Computed values

We ran DFT (r2SCAN) on orthorhombic SrFe2OS2 (Pmmn) and found that its largest atom-resolved magnetic moment is 2.92 μ_B, its J_s is 0.00 T and its lowest energy among non-FM spin configurations, referenced to FM is -78 meV per magnetic atom. In experiments on SrFe2OS2 (Pmmn), the ordered moment is 3.3 μB (for Fe, 10 K, neutron powder diffraction). When monoclinic Ag2CdSe2 (P2_1) is calculated with r2SCAN+rVV10, the G-modulus is 13 GPa and the modulus of elasticity is 36.1 GPa. We ran DFT (r2SCAN) on monoclinic Hf2Ni2Sn (Pm) and found that its mass per unit volume is 11.06 g/cm³, its energy above the convex hull of competing phases is 133 meV atom⁻¹, its cohesive energy per atom is 5.53 eV per atom and its density of states at the Fermi energy is 0.37 per eV per atom. We ran DFT (r2SCAN) on trigonal Sc2Zr4Ru3Pd3 (P-3m1) and found that its mass per unit volume is 8.44 g/cm³, its energy above the convex hull of competing phases is 89 meV atom⁻¹, its cohesive energy per atom is 5.85 eV per atom and its density of states at the Fermi energy is 0.65 per eV per atom.